| crystal | space group | case | theory | remark | result | experiment |
|---|---|---|---|---|---|---|
| rock-salt HfC | - | - | r2SCAN | without LO-TO splitting | top optical phonon 420 cm-1 | - |
| ThGe2 | I41/amd | - | r2SCAN | - | density of states within about 0.2 eV of the Fermi level 0.519 states/eV per atom | - |
| Cd3Fe3VO8 | C2/m | - | r2SCAN | - | largest spin moment on one atom 3.730 μB | - |
| delta-WC | - | -2.4% uniaxial strain along [0001] | r2SCAN | - | volume 10.3 Å³/atom | unstrained WC (P-6m2): volume = 10.32 Å³/atom (diffraction) |